Crystal; Symmetry; Case; Theory; Volume [Å³ per atom]; expt.
NaYS2; R-3m; -; PET-OMAD-S (machine-learned potential); 22.1; volume = 22.49 Å³/atom (302 K, diffraction)
ordered Sn0.25Si0.75; P-4m2, No. 115; uniaxial strain ∥ [100]: -1.6%; DFT (PBEsol); 23.0; -
InO(OH); Pmn21, No. 31; -; r2SCAN+rVV10; 9.9; volume = 9.80 Å³/atom (diffraction)
PtAuCu2Zn4; Pmmm, No. 47; -; SevenNet-l3i5 (machine-learned potential); 14.4; -
NaInSe2; R-3m, No. 166; -; DFT (PBEsol); 23.8; volume = 23.79 Å³/atom (diffraction)
CsRbBr2; P4/mmm; 2 + 2 superlattice; PET-MAD-S 1.6+D3(BJ) (machine-learned potential); 36.8; -
CuAu-ordered Ga2PAs; P-4m2; -3% biaxial strain in the (001) plane; r2SCAN meta-GGA; 20.9; -
ZrTi2B6; R-3m, No. 166; -; DFT (PBE); 9.2; -
InN; -; -; r2SCAN meta-GGA; 15.6; volume = 15.39 Å³/atom (diffraction)
Cu; -; uniaxial strain ∥ [111]: +2%; DFT (PBE); 12.0; unstrained Cu (Fm-3m): volume = 11.81 Å³/atom (diffraction)
zinc-blende GaAs; F-43m; at 1.5 GPa; PBE+D3; 22.7; GaAs (F-43m) at ambient pressure: volume = 22.59 Å³/atom (diffraction)
Pt5GaP; P4/mmm, No. 123; -; r2SCAN meta-GGA; 15.1; -
β-Sn; -; +1.5% equibiaxial strain in (001); SevenNet-0 (machine-learned potential); 29.3; unstrained Sn (I41/amd): volume = 27.05 Å³/atom (diffraction)
rock-salt TaC; Fm-3m, No. 225; +1.6% equibiaxial strain in (001); MACE-MPA-0 (machine-learned potential); 11.4; unstrained TaC (Fm-3m): volume = 11.04 Å³/atom (diffraction)
Tl2ZrCl6; Fm-3m, No. 225; -; DFT (PBE); 30.3; -
NaLuCdTe3; Cmcm; -; r2SCAN+rVV10; 30.7; -
HfWVC3; P3m1, No. 156; -; PET-OMAD-S (machine-learned potential); 10.3; -
ZrTaSi2; R-3m, No. 166; -; DFT (PBEsol); 17.7; -
epsilon-TaN; P-62m, No. 189; -; r2SCAN meta-GGA; 11.4; volume = 11.34 Å³/atom (diffraction)
NiSnWO6; P312; -; r2SCAN+U; 11.4; -
LiBC4N4; P-43m, No. 215; -; DFT (PBE); 17.0; -
Li4AuH3; R-3m; -; vdW-DF3-opt2; 10.0; -
KBe2(BO3)Cl2; R32, No. 155; -; r2SCAN+rVV10; 16.2; -
rock-salt BaO; Fm-3m; -; DFT-LDA; 20.3; -